[experimental] CaSiN2 (Pbca, 64 atoms per cell, 150 K, diffraction): cell volume = 775.1 Å³
[experimental] ReSi (P213, 8 atoms per cell, diffraction): cell volume = 108.9 Å³
[experimental] Ba3Cu3Sc4O12 (tetragonal, I4/mcm, 88 atoms per cell, powder X-ray diffraction): cell volume = 1189 Å³
[experimental] LiGaO2 (orthorhombic wurtzite-like, Pna21, 16 atoms per cell, 300 K, Pna21 setting): cell volume = 172.3 Å³
[experimental] YCo2B2 (body-centred tetragonal, I4/mmm, 10 atoms per cell): cell volume = 118.6 Å³
[experimental] Na6Sn2Se7 (C2/c, 60 atoms per cell, diffraction): cell volume = 1686 Å³
[experimental] PbSe (Fm-3m, 8 atoms per cell, 300 K): cell volume = 232.3 Å³
[experimental] KCa4B3O9 (Ama2, Z = 4, 296 K, diffraction): cell volume = 797.3 Å³
[experimental] NbSe2 (2H, P63/mmc, Z = 2): cell volume = 129.1 Å³
[experimental] NaK2AlH6 (cubic elpasolite, Fm-3m, Z = 4): cell volume = 535 Å³
[experimental] Mn3Si (D0_3, Fm-3m, Z = 4): cell volume = 187.1 Å³
[experimental] Fe2Ta (P63/mmc, Z = 4): cell volume = 159.2 Å³
[experimental] HfCo2Sn (Fm-3m, 16 atoms per cell, polycrystal, powder XRD): cell volume = 240.1 Å³
[experimental] TbBRh3 (Pm-3m, Z = 1, diffraction): cell volume = 72.77 Å³
[experimental] LaAs (rock salt, Fm-3m, 8 atoms per cell): cell volume = 231.5 Å³
[experimental] Na2Ca2Ta3O10 (Ruddlesden-Popper n = 3, I4/mmm, 34 atoms per cell): cell volume = 433 Å³
[experimental] CuI (sphalerite, F-43m, 8 atoms per cell, 300 K): cell volume = 221.7 Å³
[experimental] HoAuIn (P-62m, Z = 3, 1.5 K, neutron powder diffraction): cell volume = 193.9 Å³
[experimental] Al18Cr2Mg3 (E phase, cubic, Fd-3m, Z = 8): cell volume = 3080 Å³
[experimental] Ba3MgTa2O9 (P-3m1, 15 atoms per cell, diffraction): cell volume = 204.8 Å³
[experimental] C7H8AgN3O4 (P-1, 46 atoms per cell, 173 K, diffraction): cell volume = 456.9 Å³
[experimental] BPt (P63/mmc, Z = 2, diffraction): cell volume = 39.63 Å³
[experimental] LiYGa4 (P-6m2, 6 atoms per cell, diffraction): cell volume = 110.9 Å³
[experimental] CdC6O2N10H8 (Fdd2, 216 atoms per cell, 293 K, diffraction): cell volume = 2497 Å³
[experimental] KBiS2 (R-3m, hexagonal axes, 12 atoms per cell, 293 K, diffraction): cell volume = 326.1 Å³
[experimental] C6H4O7N2 (P21, 38 atoms per cell, 153 K, diffraction): cell volume = 364.7 Å³
[experimental] K2OsBr6 (Fm-3m, Z = 4, single crystal, 250 K, single-crystal X-ray diffraction): cell volume = 1099 Å³
[experimental] Ta3B4 (Immm, 14 atoms per cell, diffraction): cell volume = 144.2 Å³
[experimental] MnBi (NiAs type, P63/mmc, 4 atoms per cell): cell volume = 98 Å³
[experimental] EuPtIn (Pnma, Z = 4, single crystal, single-crystal X-ray diffraction): cell volume = 281.8 Å³
[experimental] BaFe2OSe2 (orthorhombic layered oxychalcogenide, Pmmn, Z = 2, 300 K, single crystal XRD): cell volume = 273.6 Å³
[experimental] SrH12Cl2O6 (P321, 21 atoms per cell, diffraction): cell volume = 226.3 Å³